Computed values

PBEsol+DMFT predicts that hexagonal InCo<sub>2</sub>Y (P6<sub>3</sub>/mmc) has an electronic specific-heat coefficient γ of 38.432 mJ/(mol K²). DFT (r2SCAN) gives trigonal Ni<sub>2</sub>MgLaP<sub>2</sub> (P-3m1) an energy above the convex hull of 35 meV per atom, a cohesive energy per atom of 4.58 eV atom⁻¹, a DOS at E<sub>F</sub> of 0.48 per eV per atom, a bare Sommerfeld coefficient of 6.84 mJ/(mol K²) and a theoretical density of 5.93 g cm⁻³. DFT (r2SCAN) predicts that Cu11Sb3 with Pb on 3 of 6 Sb sites has a relative formation volume ΔV<sub>f</sub>/V<sub>elements</sub> of -7.74 %, an enthalpy of formation from the elements of 0.135 eV/atom and a reaction energy for formation from competing phases of 0.13 eV/atom. PBEsol+DMFT gives rhombohedral ordered W<sub>1.5</sub>Mo<sub>1.5</sub>Al (R32) (remark: doubtful: differences from other cells or methods may come from unequal k-meshes, smearings or other settings) an electronic specific-heat coefficient γ of 4.644 mJ/(mol K²). DFT (r2SCAN) gives RhAu4Zn5 (P4/mmm) an energy above the convex hull of 21 meV per atom, a cohesive energy per atom of 2.93 eV atom⁻¹, a DOS at E<sub>F</sub> of 0.25 per eV per atom, a bare Sommerfeld coefficient of 5.9 mJ/(mol K²), a theoretical density of 13.36 g cm⁻³ and a formation enthalpy with spin-orbit coupling of -0.286 eV atom⁻¹. r²SCAN+U, quasi-harmonic to first order, at constant pressure, with the electrons' part, if any gives rock salt MnSe a C<sub>p</sub>(300 K) from r2SCAN+U of 49.6 J/(mol K). Experimentally, it has a heat capacity of 51 J/(mol K) (298 K). DFT-PBEsol gives orthorhombic InP (Cmc2<sub>1</sub>) a mean linear expansion coefficient α at 300 K of 3.743 ppm/K, a Grüneisen parameter at 300 K of 0.506, a C<sub>p</sub> at 300 K of 45.28 J/(mol K) and a S_298.15 of 65.08 J/(mol K). In the lab, InP (F-43m) shows a linear thermal expansion coefficient of 4.75 10⁻⁶/K (288 to 923 K), a Grüneisen parameter of 0.6 (high-temperature value, thermal expansion) and a standard entropy of 59.8 J/(mol K) (298.15 K, evaluated compilation). In the lab, InP (zincblende, F-43m) shows a heat capacity of 45.2 J/(mol K) (300 K, labelled c_v). r²SCAN+rVV10 predicts that orthorhombic Na<sub>2</sub>TeCl<sub>5</sub> (Cmcm) has an energy above the convex hull of 101 meV per atom, a cohesive energy per atom of 2.77 eV atom⁻¹, a DOS at E<sub>F</sub> of 0.06 per eV per atom, a bare Sommerfeld coefficient of 1.20 mJ/(mol K²), a theoretical density of 2.53 g cm⁻³ and a formation enthalpy with spin-orbit coupling of -1.350 eV atom⁻¹. DFT (r2SCAN) gives trigonal Ga<sub>2</sub>Au<sub>2</sub>SrBa (P-3m1) an energy above the convex hull of 56 meV per atom, a cohesive energy per atom of 3.40 eV atom⁻¹, a DOS at E<sub>F</sub> of 0.81 per eV per atom, a bare Sommerfeld coefficient of 11.52 mJ/(mol K²), a theoretical density of 7.83 g cm⁻³ and a formation enthalpy with spin-orbit coupling of -0.690 eV atom⁻¹. DFT (r2SCAN) predicts that Pt<sub>3</sub>In<sub>2</sub> with 5 of 12 Pt atoms replaced by Cu and 4 of 8 In atoms by Zn (remark: it fails the test of stability) has a relative formation volume ΔV<sub>f</sub>/V<sub>elements</sub> of 0.927 %, an enthalpy of formation from the elements of -0.370 eV/atom and a reaction energy for formation from competing phases of 0.097 eV/atom. DFT (r2SCAN) gives tetragonal SnMgP<sub>2</sub> (I-42d) a mean linear expansion coefficient α at 300 K of 4.073 ppm/K, a Grüneisen parameter at 300 K of 0.527, a C<sub>p</sub> at 300 K of 88.48 J/(mol K) and a S_298.15 of 111.20 J/(mol K). DFT (r2SCAN) gives Pd4Au4Bi (I4/mmm) an energy above the convex hull of 40 meV per atom, a cohesive energy per atom of 3.72 eV atom⁻¹, a DOS at E<sub>F</sub> of 0.34 per eV per atom, a bare Sommerfeld coefficient of 7.11 mJ/(mol K²), a theoretical density of 15.3 g cm⁻³ and a formation enthalpy with spin-orbit coupling of -0.096 eV atom⁻¹. PBEsol+DMFT predicts that trigonal Rh<sub>2</sub>SrO<sub>6</sub> (11-20) (P-31m) (slab thickness = 10.4 Å) has an electronic specific-heat coefficient γ of 32.805 mJ/(mol K²). PBEsol+DMFT predicts that L12 Fe3Pt (Pm-3m) has an electronic specific-heat coefficient γ of 84.08 mJ/(mol K²). PBEsol+DMFT gives TiFe4Al8 (I4/mmm) (at 5 GPa) an electronic specific-heat coefficient γ of 138.1 mJ/(mol K²). DFT (r2SCAN) predicts that HfTiCAs (P-6m2) has an energy above the convex hull of 48 meV per atom, a cohesive energy per atom of 6.41 eV atom⁻¹, a DOS at E<sub>F</sub> of 0.63 per eV per atom, a bare Sommerfeld coefficient of 5.92 mJ/(mol K²), a theoretical density of 8.91 g cm⁻³ and a formation enthalpy with spin-orbit coupling of -1.028 eV atom⁻¹.